CoCdOS (P4/nmm) / r2SCAN meta-GGA (remark: doubtful: the run may have ended in a false, metastable or unconverged electronic or spin state; without LO-TO splitting) / highest optical phonon frequency at Γ: 608 1/cm
Ir7NiTa4 (C2/m), (001) plane strained biaxially by +2% / PET-OMat-S (machine-learned potential) (remark: without LO-TO splitting) / highest optical phonon frequency at Γ: 186 1/cm
CaCsI3 (Cmcm), fixed CsPbI3 cell / r2SCAN meta-GGA (remark: without LO-TO splitting) / highest optical phonon frequency at Γ: 169 1/cm
Dy2TiO5 (Pnma) / r2SCAN meta-GGA (remark: without LO-TO splitting) / highest optical phonon frequency at Γ: 862 1/cm
ZnMg2P2 (P3m1) / r2SCAN meta-GGA (remark: without LO-TO splitting) / highest optical phonon frequency at Γ: 363 1/cm
Nb4Ta3 (I4/mmm), (110) plane strained biaxially by -1.5% / r2SCAN meta-GGA (remark: without LO-TO splitting) / highest optical phonon frequency at Γ: 211 1/cm
Li4NiFe3P4O16 (Pm) / r2SCAN+U (remark: without LO-TO splitting) / highest optical phonon frequency at Γ: 1134 1/cm
TaHfN (P3m1), fixed HfZrN cell / PET-OMat-S (machine-learned potential) (remark: without LO-TO splitting) / highest optical phonon frequency at Γ: 447 1/cm
TiCr2Sr3O9 (C2) / r2SCAN+U (remark: without LO-TO splitting) / highest optical phonon frequency at Γ: 815 1/cm
NaDy(SO4)2·H2O (P3121) / r2SCAN meta-GGA (remark: has imaginary modes; without LO-TO splitting) / highest optical phonon frequency at Γ: 3806 1/cm
Ga2Al2PSb3 (C2) / GGA-PBEsol (remark: without LO-TO splitting) / highest optical phonon frequency at Γ: 395 1/cm
orthorhombic SiS2, uniaxial strain ε = -0.5% along [100] / rev-vdW-DF2 (remark: without LO-TO splitting) / highest optical phonon frequency at Γ: 600 1/cm; vs measured: unstrained SiS2 (bulk chain structure of edge-sharing tetrahedra, Ibam): highest zone-centre phonon 630 cm⁻¹ (Raman)
CuBSe2 (Pna21) / r2SCAN meta-GGA (remark: without LO-TO splitting) / highest optical phonon frequency at Γ: 616 1/cm
Ni2CaO4 (P2/c) / r2SCAN+U (remark: without LO-TO splitting) / highest optical phonon frequency at Γ: 669 1/cm
NiCoHfSi3 (R3m) / PET-OMat-S (machine-learned potential) (remark: without LO-TO splitting) / highest optical phonon frequency at Γ: 335 1/cm
TiNaSe4 (P21/c), (010) plane strained biaxially by +1% / GGA-PBEsol (remark: without LO-TO splitting) / highest optical phonon frequency at Γ: 331 1/cm
LaGe2NbO8 (I-4m2) / r2SCAN meta-GGA (remark: without LO-TO splitting) / highest optical phonon frequency at Γ: 885 1/cm
SrSbBiO6 (P312) / optPBE-vdW (remark: without LO-TO splitting) / highest optical phonon frequency at Γ: 601 1/cm
AlAg5 (P4/mmm), uniaxial strain ε = +1.5% along [100] / vdW-DF-C09 (remark: without LO-TO splitting) / highest optical phonon frequency at Γ: 266 1/cm
T′-phase CuPr2O4 / r2SCAN meta-GGA (remark: without LO-TO splitting) / highest optical phonon frequency at Γ: 507 1/cm; vs measured: highest zone-centre phonon 505 cm⁻¹ (T' structure, body-centred tetragonal, 300 K, infrared reflectance)
BiTa2K3O9 (P-3m1) / MACE-MPA-0 (machine-learned potential) (remark: without LO-TO splitting) / highest optical phonon frequency at Γ: 813 1/cm
Zn2Cd3S4Se (R3m), uniaxial strain ε = -1% along [11-20] / Stillinger-Weber (force field) (remark: without LO-TO splitting) / highest optical phonon frequency at Γ: 445 1/cm
rock-salt MgS (Fm-3m) / vdW-DF3-opt2 (remark: without LO-TO splitting) / highest optical phonon frequency at Γ: 237 1/cm; vs measured: highest zone-centre phonon 240 cm⁻¹ (infrared spectroscopy)
Sc3Pd4Zn2 (C2/m) / PET-OMat-S (machine-learned potential) (remark: without LO-TO splitting) / highest optical phonon frequency at Γ: 233 1/cm
SnAlY6C2 (Fm-3m) / r2SCAN meta-GGA (remark: without LO-TO splitting) / highest optical phonon frequency at Γ: 495 1/cm
ScGaSrS4 (P4/nbm) / HSE06 hybrid DFT (remark: without LO-TO splitting) / highest optical phonon frequency at Γ: 424 1/cm
HfMnF6 (R-3) / MACE-MPA-0 (machine-learned potential) (remark: doubtful; without LO-TO splitting) / highest optical phonon frequency at Γ: 630 1/cm
Cu3Ag4F10 (I4/mmm) / r2SCAN meta-GGA (remark: has imaginary modes; without LO-TO splitting) / highest optical phonon frequency at Γ: 488 1/cm
fluorite-type NiSi2, biaxially strained by +3.6% in the (111) plane, cell otherwise fixed / r2SCAN meta-GGA (remark: without LO-TO splitting) / highest optical phonon frequency at Γ: 308 1/cm
Cs4Cu3Ag (Pmm2), +2% biaxial strain in the (001) plane, other dimensions held / GGA-PBEsol (remark: without LO-TO splitting) / highest optical phonon frequency at Γ: 215 1/cm
inverse perovskite InLa3O, at p = 1 GPa / GGA-PBEsol (remark: without LO-TO splitting) / highest optical phonon frequency at Γ: 364 1/cm
zincblende BSb / HSEsol (remark: without LO-TO splitting) / highest optical phonon frequency at Γ: 626 1/cm